DFT results

With HSE, we obtain for chalcopyrite silver aluminum selenide (I$\bar{4}$2d) a high-frequency dielectric constant ε$_∞$ of 5.82, a n of 2.41, a linear birefringence of 0.058, a sub-bandgap reflectance of 0.171 and an electronic polarisability of 14.5 Å³ per formula unit. In experiments on it, the refractive index is 2.47 (chalcopyrite). Calculations on CaF$_6$Sn (R$\bar{3}$) with r²SCAN yield a high-frequency dielectric constant ε$_∞$ of 1.92, an ionic contribution to the dielectric constant of 2.75, a n of 1.38, a linear birefringence of 0.005, a sub-bandgap reflectance of 0.026 and an electronic polarisability of 7.65 Å³ per formula unit. With HSE, we obtain for Au$_2$P$_2$Se$_6$Tl$_2$ (C2/m) a high-frequency dielectric constant ε$_∞$ of 7.82, a n of 2.80, a linear birefringence of 0.095, a sub-bandgap reflectance of 0.224 and an electronic polarisability of 51.8 Å³ per formula unit. Calculations on B$_6$GaO$_{18}$ScSr$_6$ (R$\bar{3}$) with r²SCAN yield a high-frequency dielectric constant ε$_∞$ of 3.12, an ionic contribution to the dielectric constant of 7.23, a n of 1.77, a linear birefringence of 0.024, a sub-bandgap reflectance of 0.077 and an electronic polarisability of 37.6 Å³ per formula unit. With r²SCAN, we obtain for spinel zinc gallate (Fd$\bar{3}$m) a high-frequency dielectric constant ε$_∞$ of 3.85. When ZnGa2O4 (Fd-3m) is measured, the electronic permittivity is 3.78 (single crystal, infrared ellipsometry). With B3LYP, we obtain for AlC$_2$N$_4$Na (Pbcn) a high-frequency dielectric constant ε$_∞$ of 3.20, a wavenumber of the lowest optical phonon at the Γ point of 100 cm⁻¹ and a maximum zone-center phonon frequency with LO-TO splitting of 2301 cm⁻¹. Calculations on HNaO$_7$P$_2$Zn (P$\bar{1}$) with r²SCAN yield a high-frequency dielectric constant ε$_∞$ of 2.66, an ionic contribution to the dielectric constant of 5.31, a n of 1.63, a linear birefringence of 0.060, a sub-bandgap reflectance of 0.057 and an electronic polarisability of 11.0 Å³ per formula unit. Calculations on C$_5$N$_{13}$Na$_9$Sr (P4/mmm) with r²SCAN yield a high-frequency dielectric constant ε$_∞$ of 2.80, a frequency of the lowest-lying optical mode of -112 cm⁻¹ and a maximum zone-center phonon frequency with LO-TO splitting of 2179 cm⁻¹. Calculations on β-tin tetraborate with HSE yield a high-frequency dielectric constant ε$_∞$ of 3.65, a n of 1.91, a linear birefringence of 0.021, a sub-bandgap reflectance of 0.098 and an electronic polarisability of 11.5 Å³ per formula unit. With HSE, we obtain for O$_4$SnV (Cmmm) a high-frequency dielectric constant ε$_∞$ of 5.30, a n of 2.30, a linear birefringence of 0.290, a sub-bandgap reflectance of 0.156 and an electronic polarisability of 9.23 Å³ per formula unit. Calculations on In2GaAlS6 (C2/c) with HSE yield a high-frequency dielectric constant ε$_∞$ of 5.50, a n of 2.35, a linear birefringence of 0.060, a sub-bandgap reflectance of 0.162 and an electronic polarisability of 33.1 Å³ per formula unit. Calculations on P$_2$S$_8$Sr$_3$ (R$\bar{3}$c) with r²SCAN and r²SCAN+rVV10 yield a high-frequency dielectric constant ε$_∞$ of 4.01, an ionic contribution to the dielectric constant of 4.00, a n of 2.00, a linear birefringence of 0.014, a sub-bandgap reflectance of 0.111 and an electronic polarisability of 40.2 Å³ per formula unit.